Simulation summary

According to r²SCAN, Gd2GeB2O8 (space group Pbcn) (at 600 K) has a κ_lat (a axis) of 3.7 W/m·K, a lattice contribution to the b-axis thermal conductivity of 3.7 W/m·K and a κ_L,c of 2.3 W/m·K.
At the r²SCAN+rVV10 level, MgCaSrAsP (space group Cmc21) (at 300 K) shows a κ_lat (a axis) of 3.7 W/m·K, a lattice contribution to the b-axis thermal conductivity of 2.4 W/m·K and a κ_L,c of 2.8 W/m·K.
At the r²SCAN+rVV10 level, MgTe (magnesium telluride) (space group Pmmn) (at 300 K) shows a κ_L of 2.4 W/m·K, a lattice contribution to thermal conductivity in the isotopically pure limit of 2.5 W/m·K, a lattice thermal conductivity of a polycrystal with 100 nm grains of 1.8 W/m·K, a lattice thermal diffusivity of 2.2 mm²/s, an isochoric volumetric heat capacity of 1.11 MJ/(m³ K) and a heat-capacity-weighted mean anharmonic linewidth relative to frequency (%) of 1.7.
According to r²SCAN, ordered CaSe0.2S0.8 (space group C2/m) (at 600 K) has a κ_lat (a axis) of 4.4 W/m·K, a lattice contribution to the b-axis thermal conductivity of 5.7 W/m·K and a κ_L,c of 4.4 W/m·K.
Experiment gives PbO (phase not stated) a thermal conductivity of 2.8 W/(m K) (298 K). According to r²SCAN+rVV10, beta-PbO (space group Pbcm) (at 300 K) has a κ_L of 4.0 W/m·K, a lattice contribution to thermal conductivity in the isotopically pure limit of 4.0 W/m·K, a lattice thermal conductivity of a polycrystal with 100 nm grains of 3.0 W/m·K, a lattice thermal diffusivity of 2.1 mm²/s, an isochoric volumetric heat capacity of 1.91 MJ/(m³ K) and a heat-capacity-weighted mean anharmonic linewidth relative to frequency (%) of 3.9.
According to r²SCAN, HfSrGeO5 (space group C2/c) (at 300 K) has a κ_lat (a axis) of 2.6 W/m·K, a lattice contribution to the b-axis thermal conductivity of 2.1 W/m·K and a κ_L,c of 2.3 W/m·K.
According to r²SCAN+rVV10, Ba3Si2P4 (space group C2/c) (at 600 K) has a κ_L of 0.69 W/m·K, a lattice contribution to thermal conductivity in the isotopically pure limit of 0.70 W/m·K, a lattice thermal conductivity of a polycrystal with 100 nm grains of 0.59 W/m·K, a lattice thermal diffusivity of 0.49 mm²/s, an isochoric volumetric heat capacity of 1.43 MJ/(m³ K) and a heat-capacity-weighted mean anharmonic linewidth relative to frequency (%) of 4.5.
According to r²SCAN+rVV10, InMn2AgTe4 (space group I-42m) (at 300 K) has a κ_L of 2.4 W/m·K, a lattice contribution to thermal conductivity in the isotopically pure limit of 2.4 W/m·K, a lattice thermal conductivity of a polycrystal with 100 nm grains of 1.3 W/m·K, a lattice thermal diffusivity of 1.9 mm²/s, an isochoric volumetric heat capacity of 1.25 MJ/(m³ K) and a heat-capacity-weighted mean anharmonic linewidth relative to frequency (%) of 2.0.
According to r²SCAN, La3MnInS7 (space group P63) (at 600 K) has a κ_L of 0.80 W/m·K, a lattice contribution to thermal conductivity in the isotopically pure limit of 0.80 W/m·K, a lattice thermal conductivity of a polycrystal with 100 nm grains of 0.69 W/m·K, a lattice thermal diffusivity of 0.47 mm²/s, an isochoric volumetric heat capacity of 1.70 MJ/(m³ K) and a heat-capacity-weighted mean anharmonic linewidth relative to frequency (%) of 6.9.
At the r²SCAN level, ReIn6O12 (space group R-3) (at 300 K) shows a κ_L of 2.0 W/m·K, a lattice contribution to thermal conductivity in the isotopically pure limit of 2.0 W/m·K, a lattice thermal conductivity of a polycrystal with 100 nm grains of 1.8 W/m·K, a lattice thermal diffusivity of 0.76 mm²/s, an isochoric volumetric heat capacity of 2.67 MJ/(m³ K) and a heat-capacity-weighted mean anharmonic linewidth relative to frequency (%) of 6.0.
According to r²SCAN, NbMg2N3 (space group C2/c) (at 600 K) has a κ_lat (a axis) of 12 W/m·K, a lattice contribution to the b-axis thermal conductivity of 6.4 W/m·K and a κ_L,c of 12 W/m·K.
According to r²SCAN, GaCu2LaSr2O7 (space group Ima2) (at 300 K) has a κ_lat (a axis) of 2.4 W/m·K, a lattice contribution to the b-axis thermal conductivity of 2.8 W/m·K and a κ_L,c of 3.8 W/m·K.
When Sr2TiO4 (I4/mmm) is measured, the thermal conductivity is 2.9 W/(m K) (film, 200 nm, along c, 295 K, time-domain thermoreflectance). At the r²SCAN level, K2NiF4-type distrontium titanate (at 300 K) shows a κ_lat (a axis) of 6.5 W/m·K, a lattice contribution to the b-axis thermal conductivity of 6.5 W/m·K and a κ_L,c of 5.0 W/m·K.
According to r²SCAN+rVV10, AsSeI (space group P21/c) (at 300 K) has a κ_lat (a axis) of 0.54 W/m·K, a lattice contribution to the b-axis thermal conductivity of 1.9 W/m·K and a κ_L,c of 0.55 W/m·K.
According to r²SCAN+rVV10, AlCdSbS (space group R3m) (at 300 K) has a κ_L of 9.9 W/m·K, a lattice contribution to thermal conductivity in the isotopically pure limit of 10 W/m·K, a lattice thermal conductivity of a polycrystal with 100 nm grains of 4.7 W/m·K, a lattice thermal diffusivity of 7.1 mm²/s, an isochoric volumetric heat capacity of 1.40 MJ/(m³ K) and a heat-capacity-weighted mean anharmonic linewidth relative to frequency (%) of 1.1.
At the r²SCAN level, Mn2Ca2O2SeS (space group Cm) (at 300 K) shows a κ_L of 3.9 W/m·K, a lattice contribution to thermal conductivity in the isotopically pure limit of 3.9 W/m·K, a lattice thermal conductivity of a polycrystal with 100 nm grains of 2.6 W/m·K, a lattice thermal diffusivity of 2.0 mm²/s, an isochoric volumetric heat capacity of 1.94 MJ/(m³ K) and a heat-capacity-weighted mean anharmonic linewidth relative to frequency (%) of 1.8.